DFT results

According to r²SCAN+rVV10, Sr3MgCd3 (C2/m, monoclinic) has a magnetic moment per atom of 0.00 μ_B/atom.
According to r²SCAN+U, NaCoHP2O7 (P1, triclinic) has a magnetic moment per atom of 0.00 μ_B/atom.
According to r2SCAN, TaMnRuSn (F-43m, cubic) has a magnetic moment per atom of 0.00 μ_B/atom.
At the optB88-vdW level, K2NiF4-type Sr2VO4 shows a magnetic moment per atom of 0.12 μ_B/atom.
When unstrained MnCo2Al (Fm-3m) is measured, the saturation moment per atom is 0.99 μB (polycrystal, 5 K, SQUID magnetometry). According to r²SCAN+rVV10, full-Heusler MnCo2Al (+2.4% biaxial strain in the (111) plane) has a magnetic moment per atom of 1.06 μ_B/atom.
At the r2SCAN level, Pr3Ni4Ga2 (C2/m, monoclinic) (remark: 4f moments left out) shows a magnetic moment per atom of 0.00 μ_B/atom.
At the r²SCAN+rVV10 level, O (P4_2/mnm, tetragonal) shows a magnetic moment per atom of 0.00 μ_B/atom.
At the r²SCAN+U level, Mn3Sn3Te2O16 (Cm, monoclinic) shows a magnetic moment per atom of 0.21 μ_B/atom.
According to r2SCAN, Sc4SiTe4 (I4/m, tetragonal) has a magnetic moment per atom of 0.00 μ_B/atom.
According to r²SCAN+rVV10, InAsSe3 (Cm, monoclinic) has a magnetic moment per atom of 0.00 μ_B/atom.
According to r2SCAN, Ni3PtSb8 (P2/m, monoclinic) has a magnetic moment per atom of 0.00 μ_B/atom.
According to HSEsol, Ti2Ag3 (I4/mmm) (at 10 GPa) has a magnetic moment per atom of 0.43 μ_B/atom.